DFT results

With r2SCAN meta-GGA, we obtain for strontium nickel gallium germanide (SrNiGaGe2) (space group No. 119) a hyperbolic bandwidth of 0.00 eV and an absorptive part ε2 of the interband dielectric function averaged from 800 to 2500 nm of 29. With DFT (PBEsol), we obtain for lanthanum aluminum silicide (LaAlSi2) (space group No. 164) a D(E) averaged from about 0.2 eV below to about 0.2 eV above EF of 0.315 states/eV per atom. With HSE06 hybrid DFT, we obtain for Sr vacancy in Sr2Al6O11 (space group Pnnm) (site 4g at 0.04 0.15 0) (remark: further charges may be stable) a zero-phonon line (ZPL) for electron capture at q = -1 of 5.07 eV, a lattice reorganization energy λ (e⁻ capture, initial q = -1) of 1.62 eV, a mean phonon energy Eph for capture of an electron by the -1 charge state of 74 meV, a Huang–Rhys factor (lower bound) for electron capture in the -1 charge state of 21.9, a classical barrier for nonradiative electron capture in the -1 charge state of 1.84 eV and an emission maximum assuming radiative electron capture by a center of charge -1 of 3.45 eV. Calculations on yttrium titanium nitride (YTi2N3) (space group No. 139) (biaxially strained by +1% in the (001) plane) with r2SCAN meta-GGA yield a V/N of 11.5 Å³/atom. With OFR2, we obtain for intermetallic CoV (space group No. 221) (+1% uniaxial deformation along [110], cell otherwise fixed) a theoretical electronic band gap of 0.00 eV. With r2SCAN and r2SCAN+rVV10, we obtain for ordered Sn0.5Si0.5Se2 (space group No. 112) (remark: signs depend on the cell's orientation) an electro-optic coefficient r41 of -3.58 pm/V and an electro-optic coefficient r63 of -2.83 pm/V. Calculations on Ba2LaBiO6 (space group Fm-3m) with vdW-DF2 yield a frequency of the lowest Γ-point optical mode (negative values denote imaginary frequencies) of -144.8 cm^-1. Calculations on a neutral vacancy on the K sublattice (V(K)) in Ag2KSbS4 (space group No. 121) (K-rich conditions) with r2SCAN+rVV10 yield a ΔEf of 3.41 eV. With r2SCAN with HSE06 band edges, we obtain for Sc replacing Mg (Sc(Mg)) in lithium magnesium bromide (Li2MgBr4) (space group No. 65) a transition level ε(+/0) measured from the VBM of 4.09 eV and a transition level ε(+/0) measured down from the CBM of 1.71 eV. With r2SCAN meta-GGA, we obtain for parkerite-type Bi2Rh3Se2 a Drude plasma energy ħΩ_p of 2.23 eV, an rms band velocity at the Fermi level of 3.25 ×10⁵ m/s, a product of resistivity and mean free path of 36.6 ×10⁻¹⁶ Ω m², a minimum plasma energy ħω_p of 1.89 eV, a largest principal value of ωp of 2.76 eV and a product of resistivity and electron mean free path along the most favourable axis of 24.3 ×10⁻¹⁶ Ω m². When Bi2Rh3Se2 (C2/m) is measured, the plasma energy is 3.47 eV (single crystal, in the basal plane, 295 K). Calculations on Y6Sb2TeSe3 (space group No. 12) with r2SCAN+rVV10 yield a band center ε_5s − EF of occupied Te states of -12.73 eV, an electron occupation of the 5p subshell per tellurium atom of 4.6, a band center ε_5p − EF of occupied Te states of -4.34 eV, an electron occupation of the 4p subshell per selenium atom of 4.6 and a band center ε_4p − EF of occupied Se states of -5.22 eV. With r2SCAN meta-GGA, we obtain for lanthanum palladium platinum germanide (La2Pd3PtGe4) (space group No. 115) an ε2^inter(3 eV) of 6.9 and an ε2^inter(5 eV) of 7.9. With r2SCAN+rVV10 shifted to the HSE06 gap, we obtain for AgIBr4 (space group No. 15) a theoretical absorption onset relative to the band gap of 0.04 eV, an energy at which direct absorption first reaches 10 per micrometre of 2.66 eV, an absorption coefficient at 589 nm from direct transitions of 0.00 per μm and an ideal solar cell efficiency η (thickness L = 0.5 μm, direct absorption) of 12.9 %. Calculations on largely disordered LaNi on amorphous HfO2 with r2SCAN with HSE06 band edges (remark: a learned potential made the glass; doubtful) yield a Schottky barrier height for holes of 4.549 eV. With r2SCAN+rVV10, we obtain for magnesium gallium tin arsenide (MgGa2SnAs4) (space group No. 121) a bulk modulus of 64 GPa. With r2SCAN+rVV10, we obtain for orthorhombic Ba2ZnAs2(110) deposited on tetragonal CuPN2(110) an ideal work of separation of 1.46 J/m^2, a minimum interfacial distance of 1.91 Å and an interface dipole potential of -3.06 eV. Calculations on the (101) surface of V2Sn (space group I4/mmm) (9.1 Å film) with DFT-LDA yield a D(E) averaged from about 0.2 eV below to about 0.2 eV above EF of 1.239 states/eV per atom and a max. atomic spin moment ms of 0.000 μB. Calculations on a random mixed crystal of GaN0.938Sb0.062 (space group No. 186) with r2SCAN meta-GGA yield a V/N of 12.2 Å³/atom. Calculations on C11H14BrNO2 (space group No. 2) with r2SCAN+rVV10 yield an energy above the ground-state hull of 188 meV per atom, a cohesive energy of 4.69 eV per atom and a volumetric mass density of 1.68 g/cm^3. Calculations on cubic Cu2O4Se with HSE06 hybrid DFT yield a maximum absolute local magnetic moment on Cu (atomic-sphere integration) of 0.74 μB and a maximum absolute local magnetic moment on O (atomic-sphere integration) of 0.13 μB. In experiments on it, the ordered moment is 0.61 μB (for Cu, total ordered moment per Cu, two-sublattice ferrimagnetic model, neutron powder diffraction). With DFT (PBEsol), we obtain for intermetallic NbPt2 (space group No. 227) a frequency of the lowest Γ-point optical mode (negative values denote imaginary frequencies) of -67.96 cm^-1. With HSE06 hybrid DFT, we obtain for cesium platinum copper hydride (CsPtCuH6) (space group No. 149) a theoretical lowest direct bandgap of 2.81 eV, a theoretical E_gap with SO coupling of 2.34 eV and a theoretical lowest direct bandgap including spin-orbit interaction of 2.83 eV. With r2SCAN+U, we obtain for orthorhombic CrLaO3 an elastic constant C44 of 97.7 GPa, an elastic constant C55 of 110 GPa and an elastic constant C66 of 93.0 GPa. Calculations on ordered Ga0.2Al0.8N (space group No. 44) (uniaxial strain ε = +1% along [100]) with r2SCAN meta-GGA (remark: without LO-TO splitting) yield a top zone-centre optical mode of 803 cm^-1.